Calculated properties

CaMnSe2 [P3m1] / r²SCAN / incompressibility: 46 GPa
lithium lead triiodide (LiPbI3) [P21/m] / r²SCAN / incompressibility: 11 GPa
Y2Pd2Sn [P4/mbm] / r²SCAN / incompressibility: 96 GPa
Ni5ZrO4(BO3)2 [Pnma] / r²SCAN+U / incompressibility: 177 GPa
Ti3AlN [Cmcm] / r²SCAN / incompressibility: 156 GPa
Zr5MoZn4 [P4/mmm] / r²SCAN / incompressibility: 118 GPa
Ag2BeSiTe4 [I-4] / r²SCAN+rVV10 / incompressibility: 53 GPa
Y5Mg4Au [P4/mmm] / r²SCAN / incompressibility: 50 GPa
Mg2AgAlSe4 [I-42m] / PET-OMAD-S (machine-learned potential) / incompressibility: 52 GPa
Nb3Cu [Cmmm] / PBEsol / incompressibility: 176 GPa
scheelite-type PbWO4 [I41/a] / SCAN / incompressibility: 80 GPa; vs expt.: bulk modulus = 66 GPa (powder, equation of state fitted to measured pressure-volume data)
CaZn4 [I4/mmm] / r²SCAN / incompressibility: 62 GPa
KLa2NbO6 [R3] / MACE-MPA-0 (machine-learned potential) / incompressibility: 75 GPa
ThPd5Ag2 [I4/mmm] / r²SCAN / incompressibility: 140 GPa
Cd4SeS2Te [Pm] / PET-OMat-S+D3(BJ) (machine-learned potential) / incompressibility: 51 GPa
Ta3VOs4Ir4Zn4 [P-43m] / r²SCAN / incompressibility: 279 GPa